First-principles data

Calculations on Rh2FeSi (I4/mmm, #139) with r²SCAN yield a Rh 4d PDOS per atom integrated over occupied states of 8.4, an occupied Rh 4d band center relative to the Fermi level of -3.52 eV, a Fe 3d PDOS per atom integrated over occupied states of 6.5, an occupied Fe 3d band center relative to the Fermi level of -4.07 eV, a Si 3p PDOS per atom integrated over occupied states of 2.9 and an occupied Si 3p band center relative to the Fermi level of -5.09 eV.
With r2SCAN+rVV10, we obtain for MnS2 (R-3m, #166) (remark: without LO-TO splitting) a highest-frequency Γ mode without LO–TO splitting of 386 cm-1. In the lab, MnS2 (pyrite, Pa-3) shows a highest zone-centre phonon of 480 cm⁻¹ (powder, Raman scattering in diamond anvil cell).
Calculations on LiLa2CrO6 (P-1, #2) with r2SCAN+U shifted to the HSE06 gap yield a 589 nm refractive index along an indicatrix axis inclined at 43° to a of 1.97, a refractive index at 589 nm nearly normal to the ab plane of 2.08 and a refractive index at 589 nm in a direction 45° from the b axis of 2.17.
With r²SCAN, we obtain for Y3Mg3PdGe2 (P-62m, #189) an Y 4d PDOS per atom integrated over occupied states of 2.2, an occupied Y 4d band center relative to the Fermi level of -1.96 eV, a Pd 4d PDOS per atom integrated over occupied states of 9.5, an occupied Pd 4d band center relative to the Fermi level of -3.22 eV, a Ge 4s PDOS per atom integrated over occupied states of 1.4 and an occupied Ge 4s band center relative to the Fermi level of -8.59 eV.
With r²SCAN, we obtain for RhSi on CdZnTe2(001) an interfacial energy of 1.14 J/m^2.
With r²SCAN, we obtain for ZnInAlS4 (I-4, #82) a formation enthalpy of -1.0 eV atom⁻¹.
With r²SCAN, we obtain for a (010)-oriented K2HgTe2 surface (C2/m, #12) (3.5 Å thick layer) a surface formation energy of 0.1 J/m^2.
With r²SCAN, we obtain for Cs2BaCu2F7 (I4/mmm) an effective mass of electrons in the (001) plane of 4.6 m0.